Computed values

Q: What does r²SCAN+rVV10 shifted to the HSE06 gap give for trigonal LiYCdBr6 (P-31c)?
A: The n(0) is 1.93, the ε_∞ is 3.73, the refractive index at a wavelength of 589 nm is 1.98, the birefringence in the long-wavelength limit is 0.014, the 589 nm birefringence is 0.016 and the reciprocal dispersive power is 26.

Q: What does r²SCAN shifted to the HSE06 gap give for orthorhombic Zn2TaN3 (Cmc21)?
A: The n(0) is 2.45, the ε_∞ is 5.98, the refractive index at a wavelength of 589 nm is 2.54, the birefringence in the long-wavelength limit is 0.073, the 589 nm birefringence is 0.081 and the reciprocal dispersive power is 21.

Task: estimate the r²SCAN+rVV10 shifted to the HSE06 gap result for triclinic RbSbS2 (P-1).
Answer: n(0) 2.40, ε_∞ 5.74, refractive index at a wavelength of 589 nm 2.61, birefringence in the long-wavelength limit 0.421, 589 nm birefringence 0.595 and direct absorption edge (α = 1 μm⁻¹) 2.78 eV

Q: What does r²SCAN shifted to the HSE06 gap give for orthorhombic GeO2 (germania) (Ima2)?
A: The n(0) is 1.51, the ε_∞ is 2.28, the refractive index at a wavelength of 589 nm is 1.52, the birefringence in the long-wavelength limit is 0.015, the 589 nm birefringence is 0.016 and the reciprocal dispersive power is 50.
Experiment gives GeO2 (P42/mnm) an electronic permittivity of 4.4 (along c). Experiment gives GeO2 (amorphous) a refractive index of 1.61 (at 587.1 nm). Experiment gives GeO2 (hexagonal, P3121) a size of the birefringence of 0.04.

Q: What does r²SCAN+U shifted to the HSE06 gap give for orthorhombic UOCl2 (Pbam)?
A: The n(0) is 1.96, the ε_∞ is 3.83, the refractive index at a wavelength of 589 nm is 2.02, the birefringence in the long-wavelength limit is 0.051, the 589 nm birefringence is 0.061 and the direct absorption edge (α = 1 μm⁻¹) is 2.79 eV.

Task: estimate the r²SCAN+U shifted to the HSE06 gap result for monoclinic Na2LaCeTi4O12 (C2).
Answer: n(0) 2.24, ε_∞ 5.00, refractive index at a wavelength of 589 nm 2.36, birefringence in the long-wavelength limit 0.022, 589 nm birefringence 0.014 and direct absorption edge (α = 1 μm⁻¹) 2.27 eV

Q: What does r²SCAN+rVV10 shifted to the HSE06 gap give for monoclinic Cs2Rb2Sb2O5 (Cm)?
A: The n(0) is 1.81, the ε_∞ is 3.27, the refractive index at a wavelength of 589 nm is 1.86, the birefringence in the long-wavelength limit is 0.061, the 589 nm birefringence is 0.075 and the reciprocal dispersive power is 20.

Q: What does r²SCAN+rVV10 shifted to the HSE06 gap give for Na3AlBr6 (Cmc21)?
A: The n(0) is 1.70, the ε_∞ is 2.88, the refractive index at a wavelength of 589 nm is 1.73, the birefringence in the long-wavelength limit is 0.009, the 589 nm birefringence is 0.010 and the reciprocal dispersive power is 34.

Q: What does r²SCAN+rVV10 shifted to the HSE06 gap give for triclinic C9H6N2OS2 (P-1)?
A: The n(0) is 2.09, the ε_∞ is 4.39, the refractive index at a wavelength of 589 nm is 2.38, the birefringence in the long-wavelength limit is 0.917, the 589 nm birefringence is 1.452 and the direct absorption edge (α = 1 μm⁻¹) is 2.63 eV.

Task: estimate the r²SCAN+rVV10 shifted to the HSE06 gap result for monoclinic PoCl (C2/m).
Answer: n(0) 3.26, ε_∞ 10.6, refractive index at a wavelength of 589 nm 4.27, birefringence in the long-wavelength limit 0.412, 589 nm birefringence 1.036 and direct absorption edge (α = 1 μm⁻¹) 1.75 eV

Task: estimate the r²SCAN shifted to the HSE06 gap result for monoclinic K4U3TiN8 (C2).
Answer: n(0) 2.38, ε_∞ 5.68, refractive index at a wavelength of 589 nm 2.55, birefringence in the long-wavelength limit 0.483, 589 nm birefringence 0.652 and direct absorption edge (α = 1 μm⁻¹) 2.59 eV

Q: What does r²SCAN+rVV10 shifted to the HSE06 gap give for monoclinic CdIn2I2Cl2 (C2/m)?
A: The n(0) is 2.32, the ε_∞ is 5.38, the refractive index at a wavelength of 589 nm is 2.49, the birefringence in the long-wavelength limit is 0.119, the 589 nm birefringence is 0.157 and the reciprocal dispersive power is 8.9.